crystal & symmetry & system & experiment & theory & result \\
\hline
MgVGe & P4/nmm & - & - & PBEsol+DMFT & linear specific heat coefficient γ 4.584 mJ/(mol K²) \\
Ir2RhCo2 & Cmcm & - & - & PBEsol+DMFT & linear specific heat coefficient γ 35.420 mJ/(mol K²) \\
hexagonal Ta₂S₃ & P6₃22 & - & - & r2SCAN & heat capacity at 50 K and constant volume 20.0 J/(mol K); heat capacity at 100 K and constant volume 52.5 J/(mol K); heat capacity at 200 K and constant volume 93.0 J/(mol K); heat capacity at 298 K and constant volume 108.5 J/(mol K); heat capacity at 600 K and constant volume 120.5 J/(mol K); heat capacity at 1000 K and constant volume 123.0 J/(mol K) \\
TiS2 & P63/mmc & - & TiS2 (P-3m1): Sommerfeld coefficient = 0.81 mJ/(mol K²) (powder, low-temperature heat capacity) & PBEsol+DMFT & linear specific heat coefficient γ 0.795 mJ/(mol K²) \\
Pd3Zn4 & R-3m & - & - & r2SCAN & energy above the hull (EAH) 88 meV per atom; cohesive energy 3.04 eV atom⁻¹; density of states at the Fermi level 0.39 per eV per atom; bare Sommerfeld coefficient 6.37 mJ/(mol K²); calculated density 9.08 g/cm3 \\
oP10-FeB₄ & - & - & Sommerfeld coefficient = 10.2 mJ/(mol K²) (from the specific heat) & r2SCAN+DMFT at 600 K with a fixed double counting & proportion of states on the magnetic ions at the poorer edge of the DMFT band gap, defined as 0 if the gap is absent or set by a broad band 0.00 %; electronic heat capacity coefficient by DMFT 4.5 mJ/(mol K²) \\
trigonal Ba₂CaSe₃ & P-3m1 & - & - & PET-OMAD-S (machine-learned potential) & entropy at 298.15 K 256.68 J/(mol K) \\
tetragonal La₂Ni₄Al₃Si & P-4m2 & - & - & PBEsol+DMFT & linear specific heat coefficient γ 20.32 mJ/(mol K²) \\
monoclinic LuTh₃Cr₈Al₆C₆ & Cm & double counting: fixed, bands: pbesol, kelvin: 600 & - & PBEsol+DMFT at 600 K with a fixed double counting & proportion of states on the magnetic ions at the poorer edge of the DMFT band gap, defined as 0 if the gap is absent or set by a broad band 0.00 %; electronic heat capacity coefficient by DMFT 96 mJ/(mol K²) \\
Pd4Pt3Ag & C2/m & - & - & r2SCAN & energy above the hull (EAH) 38 meV per atom; cohesive energy 4.55 eV atom⁻¹; density of states at the Fermi level 1.28 per eV per atom; bare Sommerfeld coefficient 24.24 mJ/(mol K²); calculated density 15.16 g/cm3; spin-orbit-corrected formation energy per atom -0.022 eV atom⁻¹ \\
orthorhombic Y₂AsO & Pmmn & - & - & r2SCAN & energy above the hull (EAH) 44 meV per atom; cohesive energy 5.96 eV atom⁻¹; density of states at the Fermi level 0.33 per eV per atom; bare Sommerfeld coefficient 3.16 mJ/(mol K²); calculated density 5.32 g/cm3 \\
Mn9Co2Pt & P-3m1 & - & - & PBEsol+DMFT & linear specific heat coefficient γ 83.34 mJ/(mol K²) \\
trigonal Pa₂CI₂ & P-3m1 & - & - & r2SCAN+rVV10 & energy above the hull (EAH) 39 meV per atom; cohesive energy 5.69 eV atom⁻¹; density of states at the Fermi level 0.69 per eV per atom; bare Sommerfeld coefficient 8.15 mJ/(mol K²); calculated density 9.25 g/cm3; spin-orbit-corrected formation energy per atom -0.840 eV atom⁻¹ \\
tetragonal FeIr₃Ga₂ & P4/mmm & - & - & r2SCAN & energy above the hull (EAH) 17 meV per atom; cohesive energy 5.65 eV atom⁻¹; density of states at the Fermi level 0.24 per eV per atom; bare Sommerfeld coefficient 3.42 mJ/(mol K²); calculated density 15.57 g/cm3; spin-orbit-corrected formation energy per atom -0.340 eV atom⁻¹ \\
Ti3V & - & (110) film, about 11 Å thick, with Hf for the outermost Ti & - & PBEsol+DMFT & linear specific heat coefficient γ 17.524 mJ/(mol K²) \\
Ba2Mg(BO3)2 & R-3m & - & - & r2SCAN & vibrational entropy at 50 K 18 J/(mol K); vibrational entropy at 100 K 60 J/(mol K); vibrational entropy at 200 K 145 J/(mol K); vibrational entropy at 298 K 213 J/(mol K); vibrational entropy at 600 K 364 J/(mol K); vibrational entropy at 1000 K 493 J/(mol K) \\